Eu₂CsF₇ [Fd3̄m, #227] by the Hubbard-I limit (on PBEsol, with multiplets scaled to measurement) => valence-band-to-4f charge-transfer energy 4.86 eV, valency of the lanthanide ion within Hubbard-I 3